Computed values

Q: What does r2SCAN+rVV10 give for monoclinic Ba3CaS6Sr2 (space group C2/m, #12)?
A: The C44 is 40.2 GPa, the C55 is 40.3 GPa, the C66 is 30.3 GPa, the C15 is -11.9 GPa, the C25 is 11.9 GPa and the C35 is 0.0 GPa.

Task: estimate the r2SCAN + spin-orbit coupling result for K3CrO4 (space group Fmm2).
Answer: m_orb(Cr) for M ∥ c -0.003 μ_B and m_orb(Cr) for M ∥ a -0.018 μ_B

Task: estimate the HSE result for a (010) slab of monoclinic O9P2Te2 (space group Cc, #9) (O-terminated, with Te beneath, from the bulk band edges).
Answer: conduction band minimum below the vacuum level 3.93 eV

Task: estimate the r2SCAN+rVV10 result for orthorhombic NbO4Sb (space group Pna21, #33).
Answer: atomic volume 13.4 Å³/atom
In experiments on it, the volume is 13.47 Å³/atom (diffraction).

Q: What does r²SCAN give for orthorhombic CoFe2 (space group Cmmm, #65)?
A: The average interband contribution to Im(ε) in the 800–2500 nm range is 25.

Q: What does r²SCAN give for BiO2 (space group C2/c) (+1% uniaxial strain along [001])?
A: The frequency of the lowest Γ-point optical mode (negative values denote imaginary frequencies) is 55.60 cm-1, the average electronic part of the relative permittivity is 6.251 and the direction-averaged n(0) is 2.500.

Task: estimate the GGA-PBEsol result for tetragonal Ag2BaF2PbTe2 (space group P4mm, #99).
Answer: electron effective mass 1.85 m0

Task: estimate the r2SCAN+U result for tetragonal ClFFe (space group P42/mmc, #131).
Answer: E_f -1.89 eV/atom

Task: estimate the LDA result for orthorhombic CdS3Zn2 (space group Imm2, #44).
Answer: calculated direct band gap 1.576 eV

Task: estimate the r²SCAN result for hexagonal AlCoY (space group P-62m, #189).
Answer: Y 4d projected DOS at the Fermi level (states/eV per Y atom) 0.54, Co 3d projected DOS at the Fermi level (states/eV per Co atom) 0.71 and Al 3p projected DOS at the Fermi level (states/eV per Al atom) 0.44

Q: What does r²SCAN give for tetragonal CaCu2F8 (space group I422, #97)?
A: The static dielectric constant is 5.1.

Task: estimate the r²SCAN result for triclinic Ca4Li2O13Si4 (space group P-1, #2).
Answer: crystal density 2.90 g/cm^3, energy relative to the most stable decomposition products 4 meV per atom and cohesion energy 6.06 eV/atom

Q: What does r²SCAN give for rhombohedral Mg4Pd5Sn6 (space group R3m, #160) (remark: metallic, and in good metals electrons carry most of the heat)?
A: The bulk-to-shear modulus ratio is 2.92, the P-wave velocity V_P is 4.25 km/s, the speed of sound (transverse waves) is 2.06 km/s, the average sound velocity is 2.31 km/s, the Debye temperature is 249 K and the minimum lattice thermal conductivity κ_min is 0.61 W m⁻¹ K⁻¹.

Q: What does r²SCAN give for cubic N4ScZr3 (space group Pm-3m, #221)?
A: The K_0 is 253 GPa.

Task: estimate the r²SCAN result for Mg6RhCu2 (space group P-3m1).
Answer: E_f -0.11 eV/atom

Q: What does r2SCAN+rVV10 give for a zinc-blende ZnTe(110)/trigonal BaMg2Sb2(0001) junction?
A: The work of separation is 0.485 J/m², the shortest interatomic distance across the interface is 2.70 Å and the interfacial dipole is 0.874 eV.

Task: estimate the r²SCAN result for HfZr3Ge2C2 (space group P3m1).
Answer: unscreened free-carrier plasma energy ħω_p 4.54 eV, minimum unscreened ħω_p over polarizations 3.57 eV, first (lowest) plasmon energy 18.95 eV, α_s (opaque sample) 46 %, luminous transmittance of a 10 nm thick film 23 % and spectral extent of optical hyperbolicity 0.00 eV

Task: estimate the r²SCAN result for Y6IrAg5 (space group Cmmm) (remark: metallic, and in good metals electrons carry most of the heat).
Answer: bulk-to-shear modulus ratio 2.68, P-wave velocity V_P 3.95 km/s, speed of sound (transverse waves) 1.97 km/s, average sound velocity 2.21 km/s, Debye temperature 231 K and minimum lattice thermal conductivity κ_min 0.54 W m⁻¹ K⁻¹

Q: What does r2SCAN+rVV10 give for non-crystalline Al2O3-TiO2-HfO2-SiO2 (molar ratio 30.7:39.2:19.6:10.5) (remark: a learned potential made the glass)?
A: The mass per unit volume is 4.498 g/cm^3, the E-modulus is 148 GPa, the ⟨CN_cation⟩ is 5.23, the mean bond distance is 1.903 Å and the ΔE_form is -3.30 eV/atom.

Task: estimate the GGA-PBEsol result for cubic ordered Mg0.75Hg0.25Te (space group P-43m, #215) (+3% [001] uniaxial strain, lateral dimensions fixed).
Answer: frequency of the lowest Γ-point optical mode (negative values denote imaginary frequencies) 33.45 cm-1

Q: What does r²SCAN give for orthorhombic N4P2Sn (space group Cmm2, #35)?
A: The E(VB) − E(VB−1) is 0.00 eV.

Q: What does r2SCAN+rVV10 give for tetragonal CuFr5O2Se (space group P4/mmm, #123)?
A: The E_hull is 12 meV per atom, the crystal density is 6.34 g/cm^3 and the DFT+SOC formation energy is -1.152 eV/atom.

Task: estimate the r²SCAN result for La2CoGe (space group P21/m).
Answer: calculated band gap 0.00 eV

Q: What does r2SCAN+rVV10 give for rhombohedral Ba8SSe3Te4 (space group R-3m, #166)?
A: The E(VB) − E(VB−1) is 0.00 eV.